r2SCAN gives Ga2NiHf [I4mm, no. 107] an Im ε_inter at ħω = 3 eV of 19 and an Im ε_inter at ħω = 5 eV of 12.
PET-OMat-S (machine-learned potential) gives Au3Pd4V [Fmmm, no. 69] a mean atomic volume of 16.0 Å³/atom.
HSE06 gives hexagonal perovskite MgBa3Sb2O9 a mean atomic volume of 14.3 Å³/atom. When MgBa3Sb2O9 (P63/mmc) is measured, the volume is 14.21 Å³/atom (diffraction).
r2SCAN predicts that AlPt6Pd5 [Immm, no. 71] has a principal EFG component Vzz at the Al site of -0.32 ×10²¹ V/m², an Al-site field-gradient asymmetry parameter of 0.79, a magnitude of the Al quadrupole coupling constant of 1.13 MHz and a highest pure quadrupole resonance frequency of aluminum of 0.310 MHz.
r2SCAN predicts that SnOF2 [Pca21] has a Kurtz–Perry effective second-harmonic generation coefficient dKP of 1.39 pm/V, a maximum SHG coefficient d for parallel pump and harmonic polarizations of 3.26 pm/V and a nonlinear optical Miller delta δM of 0.186 pm/V.
r2SCAN predicts that ordered Hf0.5Zr0.5Pd [Pmc21, no. 26] has a principal EFG component Vzz at the Hf site of 14.9 ×10²¹ V/m², a Hf-site field-gradient asymmetry parameter of 0.98, a magnitude of the Hf quadrupole coupling constant of 1210 MHz, a highest pure quadrupole resonance frequency of hafnium of 233 MHz, a principal EFG component Vzz at the Zr site of 6.68 ×10²¹ V/m² and a Zr-site field-gradient asymmetry parameter of 0.66.
r2SCAN gives CrRu4Ga3 [I4/mmm] a σ_abs/V for a small spherical nanoparticle in water at λ = 400–700 nm of 12 μm²/μm³ and a σ_abs/V for a small spherical nanoparticle in water at λ = 700–1350 nm of 6.1 μm²/μm³.
r2SCAN gives SrPdAg2In [Imm2] a bare Drude plasma energy of 5.33 eV, a smallest principal value of unscreened ħω_p of 4.81 eV, a lowest bulk plasmon energy of 7.92 eV, a −ε1/ε2 at 633 nm of 1.4, a solar energy absorption of an opaque layer of 28 % and a visible light transmittance of a 10 nm film of 42 %.